Values from experiment

Experiments find that CdS (hexagonal, P63mc, 4 atoms per cell) has a volume of the unit cell of 99.54 Å³.
Experiment gives Mn3PtN (Pm-3m, Z = 1, 295 K) a volume of the unit cell of 62.5 Å³.